DFT results

WMoC (P3m1) / revPBE / volume 12.7 Å³ per atom
Cd4Sr (I4/mmm, tetragonal) / WC / volume 25.8 Å³ per atom
Cl6PrY (P-6, hexagonal) / DFT (r2SCAN) / volume 25.1 Å³ per atom
NbSn2 (Fddd, orthorhombic) / DFT (PBE) / volume 22.8 Å³ per atom [experiment: volume = 22.12 Å³/atom (diffraction)]
NaMn4HTe4 (I-4) / DFT (r2SCAN) / volume 23.1 Å³ per atom
LiPb2RbTe3 (P-6m2, hexagonal) / r²SCAN+rVV10 / volume 34.5 Å³ per atom
DyGa (Cmcm, orthorhombic) / DFT (PBE) / volume 24.0 Å³ per atom [experiment: volume = 24.02 Å³/atom (diffraction)]
AgAlRuTa (I-4m2, tetragonal) / DFT (PBE) / volume 16.0 Å³ per atom
Zn2P2S6 (R-3) / DFT (r2SCAN) / volume 20.8 Å³ per atom
U2In3Sn3 (Pmmm) / DFT (r2SCAN) / volume 25.3 Å³ per atom
Cu2LiP2Y (P-3m1, trigonal) / DFT (r2SCAN) / volume 15.0 Å³ per atom
TiTaH7As4O18 (P1) / DFT (r2SCAN) / volume 11.0 Å³ per atom
AgGe3Rh6Sb (P-6m2, hexagonal) / DFT (r2SCAN) / volume 15.7 Å³ per atom
BaZnBiSb (I4/mmm) / r²SCAN+rVV10 / volume 30.7 Å³ per atom
Mn2O6Th (P-31m, trigonal) / DFT (r2SCAN) / volume 11.8 Å³ per atom
defect chalcopyrite CdGa2Se4 / DFT (PBEsol) / volume 25.3 Å³ per atom [experiment: volume = 25.28 Å³/atom (diffraction)]
Cl4CuY (I41/a, tetragonal) / r²SCAN+D4 / volume 21.8 Å³ per atom
Fe9NbO16 (Pc, monoclinic) / r²SCAN+U / volume 10.4 Å³ per atom
InTe2 (P-3m1, trigonal) / DFT (r2SCAN) / volume 30.7 Å³ per atom
HfN2Zr (P-6m2, hexagonal) / DFT (r2SCAN) / volume 11.8 Å³ per atom
BH7Hf (Pccm, orthorhombic) / DFT (PBE) / volume 7.8 Å³ per atom
CsH3O3Sn (R3, rhombohedral) / r²SCAN+rVV10 / volume 20.6 Å³ per atom
PbS2 (R-3m) / r²SCAN+rVV10 / volume 24.9 Å³ per atom
Al3Bi4I13 (Cm, monoclinic) / r²SCAN+D4 / volume 44.5 Å³ per atom